Computed values

Crystal, Symmetry, Case, Method, Remark, Result, experimental value
monoclinic TaSi2C3, No. 8, "Va_Si^× defect (site 2 of 4), supercell size: 36 atoms, reference: pure elements", HSE06, doubtful: it includes the strain energy of another functional's geometry, formation energy 2.77 eV, -
rhombohedral NaIn2NpBr6, No. 146, -, r2SCAN+U, -, net magnetic moment μ 0.40 μB/atom, -
rhombohedral Sr3YRhO6, No. 167, electrons as charge carriers, r2SCAN+SOC, "The electrons are so heavy that they may hop rather than move in bands, which the calculation assumes", "Seebeck coefficient (1e+18 cm⁻³ doping, 900 K) -866 uV/K; Seebeck coefficient (1e+19 cm⁻³ doping, 900 K) -668 uV/K; Seebeck coefficient (1e+20 cm⁻³ doping, 900 K) -470 uV/K; Seebeck coefficient (1e+21 cm⁻³ doping, 900 K) -270 uV/K", -
tetragonal Ca2Pt3NiSi4, No. 115, -, HSE06, -, density of states N(E) averaged over approximately E_F ± 0.4 eV 0.361 states/eV per atom, -
Li4SrN2, I41/amd, electrons, r2SCAN+SOC, -, maximum power factor per unit relaxation time (PF/τ) at 600 K 12 ×10¹⁰ W/(m K² s); maximum power factor per unit relaxation time (PF/τ) at 900 K 24 ×10¹⁰ W/(m K² s), -
CuMg4O5, C2/m, -, r2SCAN shifted to the HSE06 gap, -, principal index of refraction at λ = 589 nm with vibration direction 37° from c 1.72; refractive index at 589 nm for light polarized at 30° to a 1.83; refractive index along the b axis at 589 nm 2.15, -
Sc3O3N, P21/m, -, r2SCAN shifted to the HSE06 gap, -, refractive index at 589 nm normal to the ab plane 2.25; n_a(589 nm) 2.39; refractive index along the b axis at 589 nm 2.39, -
orthorhombic Ga2Al3N5, No. 44, applied [001]–[100] shear of +2.25%, PBEsol, -, theoretical band-gap energy 2.97 eV, "Ga2Al3N5 (alloy, P63mc): band gap 5.0 eV (film, 10 K, band-edge photoluminescence peak)"
SrRu2O6, P-31m, "(10-10) surface, ending in 2 O over Ru", r2SCAN, -, local magnetic moment of the topmost Ru atoms 0.19 μB, -
CuZr2, C2/m, at 5 GPa, r2SCAN, -, softest optical mode frequency at q = 0 (negative if unstable) 99.47 cm^-1, -
"F-43m BeSe(111)B on P21/m V2O5(001), fit 2", -, -, r2SCAN+rVV10 with HSE06 band edges, -, ΔE_v (BeSe relative to V2O5) 2.34 eV; ΔE_c (BeSe relative to V2O5) 2.84 eV, -
Pm-3m TiRu(111) on P-3m1 AgScSe2(10-10), -, -, r2SCAN+rVV10 with HSE06 band edges, this method failed a lab check: a barrier's change between two metals on one substrate, electron barrier height 0.603 eV; hole barrier height 0.748 eV, -
trigonal Ba2SrAs2, No. 164, biaxially strained by +1.5% in the (0001) plane, HSE06, -, softest optical mode frequency at q = 0 (negative if unstable) 71.46 cm^-1, -
orthorhombic RuTe2, -, -, r2SCAN+SOC, "The undoped crystal's own electrons and holes change the coefficient by 10 μV/K or more up to 10¹⁸ per cm³ at 600 K and up to 10¹⁹ at 900 K, and the second set's often at heavier doping and lower temperature too. Those values hang on the gap, and on giving electrons and holes the same relaxation time. r2SCAN usually makes a gap too narrow. HSE06 gives these bands a gap of 0.97 eV", intrinsic Seebeck coefficient at 300 K with DOS scattering 502 uV/K; intrinsic Seebeck coefficient at 600 K with DOS scattering 307 uV/K; intrinsic Seebeck coefficient at 900 K with DOS scattering 208 uV/K, -
rhombohedral InSnS, No. 166, -, HSE06+D3(BJ), doubtful: it includes the strain energy of another functional's geometry, ΔH_f -0.34 eV per atom, -
hexagonal MoP, No. 194, biaxially strained by -1% in the (0001) plane, PET-OMat-S (machine-learned potential), -, softest optical mode frequency at q = 0 (negative if unstable) 164.2 cm^-1, -